Calculated properties

Ga₂CS [P6₃/mmc], keeping the Ti₂CS lattice
functional: DFT-LDA
density of states within about 0.2 eV of the Fermi energy: 0.229 states/eV per atom

L12 ScIn₃
functional: GGA-PBEsol
density of states within about 0.2 eV of the Fermi energy: 0.478 states/eV per atom
direction-averaged ωp: 6.189 eV
ρ × λ (directional average): 10.45 10⁻¹⁶ Ω m²

TlSc2F7 [I4/mmm]
functional: HSE
computed smallest valence-to-conduction band separation at the same k-point: 6.02 eV

Li₂Ca₃Zn₂As₄ [P3̄m1]
functional: r²SCAN+rVV10
computed energy band gap: 0.55 eV

Pd₅Ga₃ [Pbam]
functional: r²SCAN
magnetization M: 0.00 μB/atom

rubidium tin triiodide [Pm3̄m]
functional: RPBE
GH: 6.28 GPa
Young's modulus E in the Hill approximation: 16.28 GPa
C11: 30.68 GPa
C12: 4.64 GPa
C44: 3.67 GPa

Pd₂AuH₂ [I4/mmm], element: H
functional: PET-OMAD, harmonic (on a structure that the potential relaxed and DFT didn't)
lowest Γ-point optical phonon frequency from a machine-learned potential (negative if imaginary): 78 cm-1
maximum phonon frequency at Γ from a machine-learned interatomic potential (no NAC): 603 cm-1
phonon ω_min over cell-doubling q (ML potential, < 0 if imaginary): 39 cm-1
wavenumber of the largest imaginary mode from a machine-learned force field (written as negative, 0 if absent): 0 cm-1
maximum phonon frequency (machine-learning potential): 725 cm-1
average vibrational frequency calculated with a machine-learned force field: 241 cm-1

sodium metatantalate [R3c]
functional: r²SCAN
remark: without LO-TO splitting
ω_max(Γ): 953 cm-1

SrSiN2 [P21/c]
functional: HSE
computed energy band gap: 4.07 eV
experimental value: optical gap = 4.2 eV (roughly, at an unstated temperature)

RaBe₂Cl₆ [C2]
functional: r²SCAN+rVV10
density: 3.66 g cm⁻³
decomposition energy (negative if stable): 7 meV atom⁻¹
E_coh: 4.05 eV/atom

RbBe₂F₅ [C2]
functional: r²SCAN
r2SCAN-calculated ε_inf: 1.78

RbNaCu₂O₄ [P2₁/m]
functional: r²SCAN+rVV10
density: 3.99 g cm⁻³
decomposition energy (negative if stable): 22 meV atom⁻¹
E_coh: 3.85 eV/atom

Rb2Hg3O4 [Ibam]
functional: r²SCAN
V/N: 19.4 Å³ per atom

thallium antimony disulfide [P4₁22]
functional: a calculation of effective masses (r²SCAN on HSE06's structure, without spin-orbit coupling)
smallest principal effective mass of holes: 0.45 mₑ
largest principal effective mass of holes: 1.31 mₑ
VB1–VB2 splitting at the VBM: 0.16 eV
minimum energy separation to the next conduction band for states near the CBM: 0.60 eV
minimum energy spacing between the highest and second-highest valence bands near the band edge: 0.11 eV
r2SCAN mean effective mass m* of the heavier carrier type: 0.80 mₑ

Rb₂LiAlH₆ [R3̄m]
functional: r²SCAN+rVV10
formation enthalpy: -0.38 eV/atom

β-BaZn₂P₂
functional: DFT-LDA
V/N: 19.8 Å³ per atom
experimental value: volume = 21.37 Å³/atom (diffraction)

AgInF4 [I-4m2]
functional: GGA-PBE
magnetization M: 0.00 μB/atom

HfTiTa₂O₆ [P1̄]
functional: GGA-PBE
formation enthalpy: -2.69 eV/atom

NH₄In₂Br₃ [P4̄2m]
functional: r²SCAN
formation enthalpy: -0.63 eV/atom

sodium hexafluorohafnate(IV) [Fddd]
functional: r²SCAN
density: 4.60 g cm⁻³
decomposition energy (negative if stable): 29 meV atom⁻¹
E_coh: 5.17 eV/atom

AuPb₂ [Fm3̄m]
functional: r²SCAN
formation enthalpy: -0.05 eV/atom
experimental value: AuPb2 (I4/mcm): formation enthalpy = -1.5 kcal/mol (298 K)

Al₂ZrO₅ [Cmcm], +2% isotropic strain within the (001) plane
functional: GGA-PBEsol
computed energy band gap: 4.67 eV

TiCo₂Ir [P4/mmm]
functional: r²SCAN
remark: the magnetic order is undecided
magnetization M: 0.70 μB/atom

half-Heusler MgAuSn
functional: GGA-PBEsol
density of states within about 0.2 eV of the Fermi energy: 0.340 states/eV per atom
mean magnitude of the group velocity on the Fermi surface: 10.11 10⁵ m/s
GH: 30.58 GPa
Young's modulus E in the Hill approximation: 81.13 GPa
C11: 111.4 GPa
C12: 61.31 GPa